First-principles data

| Crystal | Space group | Case | Functional | Remark | Result | experiment |
|---|---|---|---|---|---|---|
| La2CoAl4Ge2 | No. 139 | - | r²SCAN | - | lightness in the CIE L*a*b* color space 72; CIE 1976 a* coordinate 3; color parameter b* -3; C*ab 4 | - |
| FeB (iron monoboride) | No. 187 | - | GGA-PBEsol | - | volume 7.9 Å³ per atom | FeB (Pnma): volume 8.23 Å³/atom (300 K, diffraction) |
| K4I2O9 (potassium dimesoperiodate) | No. 194 | hole-type charge carriers | HSE06 + spin-orbit coupling | The holes are so heavy that they may hop rather than move in bands, which the calculation assumes | maximum S²σ/τ at 300 K 4.5 ×10¹⁰ W/(m K² s); maximum S²σ/τ at 600 K 4.5 ×10¹⁰ W/(m K² s); maximum S²σ/τ at 900 K 4.2 ×10¹⁰ W/(m K² s) | - |
| KAcTe2 | No. 194 | - | r2SCAN+rVV10 shifted to the HSE06 gap | - | ordinary refractive index at 589 nm 2.60; n (E ∥ c, λ = 589 nm) 2.47 | - |
| Ag3NbSe2S2 | No. 35 | silver on the niobium site | r2SCAN+rVV10 with HSE06 band edges | further charges may be stable | (2-/3-) thermodynamic transition level above the valence band edge 1.86 eV; (2-/3-) thermodynamic transition level below the conduction band edge 0.42 eV | - |
| C16H16N2O2S | No. 2 | - | r2SCAN+rVV10 | - | avg. Bader vol. (C) 9.8 Å^3; avg. Bader vol. (H) 6.1 Å^3; avg. Bader vol. (O) 15.8 Å^3; avg. Bader vol. (N) 12.8 Å^3; avg. Bader vol. (S) 30.8 Å^3 | - |
| LiPd6Be5 | No. 71 | - | r²SCAN | - | g(EF) 0.23 per eV per atom | - |
| Li2ScBiTe4 | No. 10 | - | HSE | - | calculated Eg^dir 2.079 eV | - |
| Mg3ZnO4 | Pm-3m | at 15 GPa | HSEsol | - | calculated bandgap 4.57 eV | - |
| Cs2Sn2O3 | Pnma | at 300 K | r2SCAN+rVV10 | - | a-axis lattice thermal conductivity 0.36 W/mK; lattice contribution to the b-axis thermal conductivity 2.0 W/mK; LTC along the c-axis 0.99 W/mK | - |
| Zr4NS | - | (110) thin film, ~8 Å thick ({100} of the parent tetragonal lattice), outermost S replaced by Se | HISS+SOC | - | calculated bandgap 0.00 eV | - |
| (10-11) CsNiI3 surface | No. 194 | I (out of CsI) termination above Ni, CsI and 2 I, from the bulk band edges | r2SCAN+U+rVV10 | - | surface electron affinity χ 4.00 eV | - |